Task: estimate the Boltzmann equation in r2SCAN result for anatase TiO2 (I41/amd) (temperature: 300).
Answer: mean lattice thermal conductivity in r2SCAN at 300 K 10.4 W/(m K)
Experimentally, TiO2 (anatase, I41/amd) has a thermal conductivity of 5.7 W/(m K) (300 nm polycrystalline sputtered film, through-thickness, electrical conductivity below 3 S/m, pulsed light heating thermoreflectance).

Q: What does r²SCAN give for AlB2-type YB₂ ((101̄0)-plane biaxial strain: +0.75%)?
A: The volume is 12 Å³/atom.
Experimentally, unstrained YB2 (P6/mmm) has a volume of 12.12 Å³/atom (diffraction).

Q: What does r²SCAN give for Cu2 Li4 S3 (P1̄)?
A: The density is 2.84 g/cm³, the energy above competing phases is 16 meV/atom and the cohesive energy is 3.62 eV/atom.

Q: What does HSE06 multiphonon and radiative capture in SRH statistics give for Ga₁₄In₂₂N₃₆:Ca (thickness 700 nm, background doping 2.5e17 cm⁻³)?
A: The log10 of the SRH lifetime is -9.31 s.

Task: estimate the LDA result for LiAuGe (P63/mmc).
Answer: volume 16 Å³/atom

Task: estimate the r²SCAN result for Mg2Cu (Pnma) (wavelength: 633, thickness: 10).
Answer: least plasma energy over polarisations 6.01 eV, reflectance at 633 nm 89 %, plasmonic quality −ε1/ε2 at 633 nm 2.79, lightness L* 96, redness a* -1 and yellowness b* 2

Q: What does PET-OMat-S (machine-learned potential) give for WMoC (I41md)?
A: The volume is 13 Å³/atom.

Q: What does optB86b-vdW give for Ag1 F1 O2 Ti1 (I4/mcm)?
A: The formation energy is -2.3 eV/atom.

Q: What does r²SCAN give for OsBeGe (P4/nmm)?
A: The formation energy is -0.1 eV/atom.

Task: estimate the r²SCAN result for Ba3Al4 (Immm).
Answer: largest atomic moment 0.05 μB, magnetisation 0.03 T, size of the spin polarisation at Fermi level 3 % and lead of parallel spins over the best other order 3 meV per magnetic atom

Q: What does MACE-MPA-0 (machine-learned potential) give for tetragonal ZrOS (+3% axial strain in the [110] direction)?
A: The volume is 14 Å³/atom.
Measurements on unstrained ZrOS (P213) find a volume of 15.40 Å³/atom (diffraction).

Q: What does r2SCAN+rVV10 give for Bi1 In1 Te2 (R3̄m)?
A: The calculated band gap is 0.0 eV.

Q: What does r2SCAN+rVV10 give for KAu2Bi (Cmcm)?
A: The density is 9.00 g/cm³, the cohesive energy is 2.95 eV/atom and the states at Fermi level is 0.07 per eV per atom.

Task: estimate the GGA-PBE result for Gd2 Hf1 N4 Ta1 (P2/m).
Answer: largest atomic moment 6.77 μB, magnetisation 1.54 T, size of the spin polarisation at Fermi level 18 % and lead of parallel spins over the best other order 4 meV per magnetic atom

Task: estimate the GGA-PBEsol result for F1 I1 K2 (P4/mmm).
Answer: shear modulus (Hill average) 8.15 GPa, Young's modulus (Hill average) 20.72 GPa, highest zone-centre vibration of the computed cell 183.3 cm⁻¹, Poisson's ratio (Hill average) 0.271, longitudinal speed of sound in a polycrystal 3.104 km/s and transverse speed of sound in a polycrystal 1.740 km/s

Task: estimate the r²SCAN result for Fe3 Pb1 (Pm3̄m).
Answer: magnetic moment 2.0 μB/atom

Q: What does GGA-PBEsol give for Au5 Sn1 (R32) (+0.8% axial strain in the [0001] direction)?
A: The resistivity times mean free path, ρλ (along c) is 18.20 10⁻¹⁶ Ω m² and the uniaxial stress, positive in tension is 0.955 GPa.

Q: What does r2SCAN+rVV10 give for Cs1 I5 Pt1 (C2/m) (temperature: 300)?
A: The lattice thermal conductivity in its best direction at 300 K by the Boltzmann equation in r2SCAN is 0.52 W/(m K), the lattice thermal conductivity in its worst direction at 300 K by the Boltzmann equation in r2SCAN is 0.23 W/(m K), the ratio of the best direction's lattice thermal conductivity to the worst's at 300 K by the Boltzmann equation in r2SCAN is 2.28, the mean lattice thermal conductivity with one isotope of each element at 300 K by the Boltzmann equation in r2SCAN is 0.35 W/(m K), the mean width of the phonons, as a share of their frequency, in r2SCAN with dispersion forces at 300 K is 3.8 % and the share of the lattice thermal conductivity that is tunnelling between modes in r2SCAN with dispersion forces at 300 K is 19 %.

Q: What does r²SCAN give for Rb2KGaF6 (R3)?
A: The formation energy is -3.0 eV/atom.

Q: What does LDA give for C2 Mo1 W1 (R3̄m) (remark: doubtful: it includes the strain energy of another functional's geometry)?
A: The formation energy is 0.1 eV/atom.

Q: What does r2SCAN+U fit to orders give for FeSbO2F2 (C2/c)?
A: The magnon bandwidth by the fit to orders is 30 meV, the Curie-Weiss temperature by the fit to orders is -301 K, the magnon speed by the fit to orders is 11.6 km/s and the mean-field Néel temperature by the fit to orders is 275 K.

Task: estimate the PBEsol, with the gap widened to HSE06's result for Rb2PtSe2 (Immm) (carriers: holes).
Answer: electronic permittivity with the gap widened to HSE06's 5.1 and static permittivity with the gap widened to HSE06's 8.6

Task: estimate the an optimally tuned hybrid (PBE-based, with a spin-orbit correction) result for K1 Na1 S1 Se2 (P2₁).
Answer: calculated excess of the least direct gap over the band gap, by the optimally tuned hybrid 0.20 eV

Task: estimate the r²SCAN result for Au1 S2 Sc1 (R3̄m).
Answer: calculated least direct gap 2.20 eV